{"compound": "Tl3CeY3Se8", "space_group": "R-3m", "method": "r2SCAN+rVV10", "mean atoms-in-molecules (AIM) charge on Tl [e]": 0.59, "mean atoms-in-molecules (AIM) charge on Ce [e]": 1.84, "mean atoms-in-molecules (AIM) charge on Y [e]": 1.95, "mean atoms-in-molecules (AIM) charge on Se [e]": -1.18}
{"compound": "SrScAs", "space_group": "I4/mmm", "method": "r2SCAN+rVV10", "magnetization M [μB/atom]": 0.27}
{"compound": "FeCo6Al5", "space_group": "Cmmm", "method": "r²SCAN", "calculated band-gap energy [eV]": 0.00}
{"compound": "a-TiAlOx (Ti:Al = 79:21)", "method": "r2SCAN+rVV10", "remark": "a learned potential made the glass", "k_min(300 K) in the Cahill-Pohl model [W m⁻¹ K⁻¹]": 1.3, "glass-limit thermal conductivity from Cahill's formula for T ≫ Θ_D [W m⁻¹ K⁻¹]": 1.6, "longitudinal acoustic velocity [km s⁻¹]": 6.90, "shear-wave velocity V_S [km s⁻¹]": 3.67}
{"compound": "P4/nmm TaMoN(001) on R-3m GeSb2Te4(0001)", "method": "r2SCAN+rVV10", "shortest interatomic distance across the interface [Å]": 3.03}
{"compound": "Zr2Te3", "space_group": "R-3c", "method": "r2SCAN+rVV10", "remark": "metallic, and in good metals electrons carry most of the heat", "bulk/shear modulus ratio": 1.90, "longitudinal elastic wave velocity (v_l) [km s⁻¹]": 4.01, "transverse acoustic velocity [km s⁻¹]": 2.23, "mean sound velocity v_m [km s⁻¹]": 2.49, "Θ_D [K]": 240, "lower limit of lattice thermal conductivity [W m⁻¹ K⁻¹]": 0.50}
{"compound": "anorpiment (arsenious sulfide)", "system": "sulfur on the arsenic site, Wyckoff 2i, x = 0.19, y = 0.83, z = 0.16, growth conditions giving the defect its lowest formation energy", "method": "r2SCAN+rVV10 with HSE06 band edges", "midgap formation energy [eV]": 1.14}
{"compound": "Cs4SnPbSb4", "space_group": "I222", "method": "LAK", "remark": "doubtful: it includes the strain energy of another functional's geometry", "E_f [eV/atom]": -0.44}
{"compound": "AgMoO2(PO4)", "space_group": "P21/c", "system": "vacant oxygen site, 4e site (0.04, 0.16, 0.76)", "method": "DD-RSH-CAM", "(2+/+) charge transition level above the VBM [eV]": 1.90, "(2+/+) charge transition level below the CBM [eV]": 2.92}
{"compound": "barium metatantalate", "space_group": "C2/m", "method": "r2SCAN with spin–orbit coupling", "valence-band spin splitting Δ_v [meV]": 0.00, "spin-splitting parameter α of the valence band [eV Å]": 0.00, "conduction band spin-splitting energy [meV]": 0.00, "spin-splitting strength α in the conduction band [eV Å]": 0.00}
{"compound": "MgZr4O9", "space_group": "C2/m", "method": "r²SCAN", "CBM effective mass [m0]": 2.80}
{"compound": "MgFe2O4", "space_group": "Imma", "method": "revPBE", "mean atomic volume [Å³/atom]": 10.8, "experiment": "MgFe2O4 (P4122): volume 9.98 Å³/atom (diffraction)"}
{"compound": "D03 FeCo3", "method": "r²SCAN", "single-crystal elastic constant C11 [GPa]": 285, "single-crystal elastic constant C12 [GPa]": 163, "single-crystal elastic constant C44 [GPa]": 147}
{"compound": "Sr2CuAgN", "space_group": "P4/mmm", "method": "r²SCAN", "imaginary part of the interband dielectric function at 0.5 eV": 6.8, "imaginary part of the interband dielectric function at 0.75 eV": 6.1, "imaginary part of the interband dielectric function at 1 eV": 7.2, "imaginary part of the interband dielectric function at 1.25 eV": 6.4, "imaginary part of the interband dielectric function at 1.5 eV": 6.1, "imaginary part of the interband dielectric function at 2 eV": 7.1}
{"compound": "potassium ozonide", "space_group": "I4/mcm", "method": "r²SCAN", "formation energy relative to the convex hull [meV per atom]": 45, "cohesive energy per atom [eV/atom]": 3.01, "calculated density [g/cm3]": 2.21}
{"compound": "ordered BaPd2Sb0.5As1.5", "space_group": "P-4m2", "method": "r²SCAN", "calculated band-gap energy [eV]": 0.00}
{"compound": "LiNiIrO4", "space_group": "Imma", "method": "r2SCAN+U", "nearest-neighbour Ir–O distance [Å]": 1.92, "nearest-neighbour Li–O distance [Å]": 1.99, "nearest-neighbour Ni–O distance [Å]": 2.02}
{"compound": "FeNiTe", "space_group": "P-3m1", "system": "2D sheet, 2L", "method": "rVV10", "average distance from each atom to its closest neighbor [Å]": 2.509, "height difference Δz between the highest and lowest atoms [Å]": 12.40, "average layer spacing d_avg [Å]": 7.779}
{"compound": "elemental lead", "space_group": "Fm-3m", "method": "BEEF-vdW", "polycrystalline shear modulus G [GPa]": 11.0, "Young's modulus (isotropic average) [GPa]": 30.0, "isotropic Poisson's ratio": 0.361, "second-order elastic constant C11 [GPa]": 43.8, "second-order elastic constant C12 [GPa]": 32.0, "second-order elastic constant C13 [GPa]": 32.0, "experiment": "shear modulus 5.59 GPa (fcc), Young's modulus 16 GPa (thin rod), Poisson's ratio 0.425, C11 48.8 GPa (single crystal, 293 K, isothermal), C12 42.31 GPa (fcc, single crystal, 296 K, adiabatic)"}
{"compound": "monoclinic zirconium(IV) oxide", "system": "oxygen-site chlorine adjacent to zirconium-site scandium", "method": "r²SCAN", "remark": "the host may rearrange around Cl_O–Sc_Zr(+4)", "metastable (4+/3+) charge transition level above the VBM [eV]": -0.42}
{"compound": "LiGaBr3", "space_group": "P21/m", "method": "r2SCAN+rVV10 and r2SCAN", "Fröhlich polaron constant α of conduction electrons": 4.13, "conduction-band polaron binding energy [meV]": 125, "e⁻ polaron eff. mass [m0]": 3.6, "hole Fröhlich parameter α_h": 6.09, "average longitudinal optical (LO) phonon energy [meV]": 28}
{"compound": "BiGaTeO6", "space_group": "P312", "method": "r²SCAN", "remark": "signs depend on the cell's orientation", "piezoelectric coefficient d14 [pC/N]": -4.7, "piezoelectric coefficient d22 [pC/N]": 3.8}
{"compound": "CuTa2F12", "space_group": "P-1", "method": "r2SCAN+U+rVV10", "magnetization M [μB/atom]": 0.07}
{"compound": "YRhBC", "space_group": "P4/nmm", "system": "neutral rhodium self-interstitial, 32-atom simulation cell, with respect to the elemental phases", "method": "GGA-PBEsol", "formation enthalpy [eV]": 2.85}
{"compound": "Y2AgAu3Zn4", "space_group": "P-4m2", "method": "r²SCAN", "density of states at the Fermi level [per eV per atom]": 0.46}
{"compound": "Li4MnI6F", "space_group": "F-43m", "method": "r2SCAN+U+rVV10", "mean atomic volume [Å³/atom]": 31.9}
{"compound": "Ca2ZnBiAs", "space_group": "P21/m", "method": "r2SCAN+rVV10", "mean phonon frequency ⟨ω⟩ for Ca atoms [1/cm]": 152, "mean phonon frequency ⟨ω⟩ for Zn atoms [1/cm]": 136, "mean phonon frequency ⟨ω⟩ for Bi atoms [1/cm]": 71, "mean phonon frequency ⟨ω⟩ for As atoms [1/cm]": 150}
{"compound": "GaAlVF6", "space_group": "P312", "system": "at 300 kelvin", "method": "r2SCAN+U", "third- to second-order force ratio F_3/F_2 in percent at classical thermal displacements": 18, "percentage contribution of four-phonon processes to the scattering of heat-carrying phonons": 28, "coherence contribution to lattice thermal conductivity in percent": 19}
{"compound": "B6O", "space_group": "R-3m", "system": "interstitial H, in the growth that favours it most", "method": "r2SCAN with HSE06 band edges", "midgap formation energy [eV]": 2.34}
{"compound": "SrCu3Ti4O12", "space_group": "Im-3", "method": "HSE", "calculated E_g^dir [eV]": 3.32}
{"compound": "ZrNiAs2", "space_group": "P4/nmm", "method": "r²SCAN", "unscreened free-carrier plasma energy ħω_p [eV]": 4.34, "smallest eigenvalue of the unscreened plasma frequency tensor [eV]": 2.75, "lowest-energy plasmon [eV]": 19.31, "plasmonic FOM (−Re ε/Im ε) at 633 nm": 0.12, "solar absorptance of an opaque sample [%]": 38, "VLT (10 nm film) [%]": 20}
{"compound": "PtAuIn", "space_group": "Pmc21", "method": "r²SCAN", "E_f [eV/atom]": -0.36}